Measured properties

In the laboratory, C4H6O3 (P21/c, Z = 4, 200 K, diffraction) shows a volume of the conventional unit cell of 461.1 Å³.
In the laboratory, YbO (Fm-3m, Z = 4, diffraction) shows a volume of the conventional unit cell of 114.8 Å³.
According to lab measurements, CaMo6Se8 (rhombohedral, R-3, Z = 3, hexagonal axes) has a volume of the conventional unit cell of 924.6 Å³.
In the laboratory, PBr3O (Pnma, 20 atoms per cell, diffraction) shows a volume of the conventional unit cell of 582.6 Å³.
In the laboratory, C12H25Cl3CuN4 (R3, hexagonal axes, 135 atoms per cell, 293 K, diffraction) shows a volume of the conventional unit cell of 1191 Å³.
According to lab measurements, TbFe2Zn20 (cubic CeCr2Al20 type, Fd-3m, 184 atoms per cell, single crystal, 100 K, single-crystal neutron diffraction) has a volume of the conventional unit cell of 2773 Å³.
In the laboratory, KRuO4 (scheelite, I41/a, 24 atoms per cell) shows a volume of the conventional unit cell of 408.8 Å³.
According to lab measurements, Na3Li3Al2F12 (Ia-3d, 160 atoms per cell, diffraction) has a volume of the conventional unit cell of 1770 Å³.
According to lab measurements, CaNi3 (rhombohedral, R-3m, hexagonal axes, 36 atoms per cell, may contain small amounts of adjacent phases, X-ray diffraction) has a volume of the conventional unit cell of 531.8 Å³.
In the laboratory, KC4O3N2H4Br (P21/c, 60 atoms per cell, 298 K, diffraction) shows a volume of the conventional unit cell of 774.4 Å³.
According to lab measurements, Sb4H2SO10 (Pca21, Z = 4, diffraction) has a volume of the conventional unit cell of 967.7 Å³.
In the laboratory, KPH2O4 (P212121, Z = 4, diffraction) shows a volume of the conventional unit cell of 383.8 Å³.
According to lab measurements, Fe2PClO4 (C2/c, Z = 8, diffraction) has a volume of the conventional unit cell of 866.4 Å³.
In the laboratory, InSeI (I41/a, Z = 32, diffraction) shows a volume of the conventional unit cell of 3499 Å³.
According to lab measurements, PbTe (rock salt, Fm-3m, Z = 4, 15 K, synchrotron powder XRD) has a volume of the conventional unit cell of 265.8 Å³.